r2SCAN predicts that Ti₄NbMoAl₂ (I4/mmm) has a modulus of rigidity of 51 GPa and a modulus of elasticity in tension of 137 GPa.
PBEsol gives rock-salt yttrium monosulfide (+1.6% biaxial strain in the (001) plane) a volume per atom of 20.9 Å3/atom. In the lab, unstrained YS (Fm-3m) shows a volume of 20.65 Å³/atom (diffraction).
VASP (PBEsol) gives C-doped Ag Σ5(210) GB (2 dopant atoms) a γGB of -1.15 J/m², a work of separation of 1.69 J/m² and an excess volume per GB area ΔV/A of 0.659 angstrom.
PBE gives RuB2-type osmium diboride a total magnetic moment per atom of 0.00 μB/atom.
r2SCAN predicts that chalcopyrite-type copper iron selenide has a volume per atom of 21.1 Å3/atom. As measured, CuFeSe2 (P-42c) has a volume of 21.12 Å³/atom (diffraction).
r2SCAN gives defect chalcopyrite mercury gallium telluride (I4̄) a total magnetic moment per atom of 0.00 μB/atom.
r2SCAN predicts that Ba₂NiSnO₆ (Fm3̄m) has a density ρ of 7.07 g/cm3, a formation energy with respect to competing phases of 182 meV/atom, an E_coh of 4.93 eV/atom and an electronic DOS g(EF) of 0.25 per eV per atom.
PBEsol gives calcite lutetium borate a stiffness matrix element C33 of 171.7 GPa, a stiffness matrix element C44 of 69.28 GPa, a ν_VRH of 0.314, a speed of sound (longitudinal, polycrystalline) of 5.938 km/s, a polycrystalline transverse sound velocity of 3.093 km/s and a Debye characteristic temperature from elastic data of 460.0 K.
PBEsol with the coupling to phonons gives CaPdBN (P4/nmm) a Sommerfeld constant γ of 1.56 mJ/(mol K²).
PBE predicts that a (0001) slab of WRh₃ (P6₃/mmc) (6.5 Å film) has a density of states within about 0.2 eV of the Fermi energy of 1.468 states/eV per atom.
r2SCAN+rVV10 gives LiBa₂Ag₃S₄ (Cm) a density ρ of 5.58 g/cm3 and an E_coh of 4.04 eV/atom.
r2SCAN gives scandium molybdate (Pbcn) a volume per atom of 18.2 Å3/atom.